{"compound": "LaAlO3", "space_group": "Imma", "method": "r²SCAN", "gap slope with pressure [meV/GPa]": -1.0, "calculated gap slope with log volume [eV]": 0.21, "calculated least direct gap slope with log volume [eV]": 0.90, "hydrostatic bulk modulus [GPa]": 201, "expt.": "LaAlO3 (R-3c): bulk modulus = 195.8 GPa (average of Carpenter et al.'s measured elastic constants)"}